r2SCANh gives strontium pyroniobate in Cmcm, orthorhombic a V/N of 13.9 Å³/atom. Experiment gives Sr2Nb2O7 (Cmc21) a volume of 13.58 Å³/atom (diffraction).

DFT-r2SCAN gives RhIrScMg in F-43m, cubic a V/N of 15.7 Å³/atom.

DFT-r2SCAN predicts that Zn3Pt2Sc in P6/mmm, hexagonal has a V/N of 16.1 Å³/atom.

DFT (LDA) gives Ge in P43212 a V/N of 20.3 Å³/atom. Measurements on it find a volume of 20.45 Å³/atom (diffraction).

EAM (force field) predicts that PtTa in Cmcm, orthorhombic has a V/N of 17.0 Å³/atom.

DFT-r2SCAN predicts that ZnIn2GeO6 in R3 has a V/N of 11.2 Å³/atom.

PBE0-1/3+SOC predicts that Pb2Sn2SeSTe2 in Pm has a V/N of 31.1 Å³/atom.

DFT-PBEsol predicts that RhAuTe2 in R-3m, rhombohedral has a V/N of 26.4 Å³/atom.

r2SCAN+rVV10 gives HgY5Se4 in I4/m, tetragonal a V/N of 24.6 Å³/atom.

r2SCAN+D3(BJ)-ATM gives Hg2Ca3P4 in C2/m, monoclinic a V/N of 21.9 Å³/atom.

GFN1-xTB (tight binding) gives InAlP2 in R3m a V/N of 23.9 Å³/atom.

DFT-PBEsol gives ordered Na0.5Li0.5N3 in P2/m, monoclinic a V/N of 12.4 Å³/atom.

DFT-r2SCAN predicts that Ti2O(PO4)2·2H2O in P-1, triclinic has a V/N of 11.1 Å³/atom. As measured, it has a volume of 10.96 Å³/atom (diffraction).

DFT-HSE06 predicts that FeV2 in P-3m1, trigonal (P = 5 GPa) has a V/N of 11.5 Å³/atom.

DFT-r2SCAN gives zinc orthotellurate in C2/c, monoclinic a V/N of 11.5 Å³/atom.

r2SCAN+rVV10 predicts that Ac3NdCs4S8 in R-3m, rhombohedral has a V/N of 33.7 Å³/atom.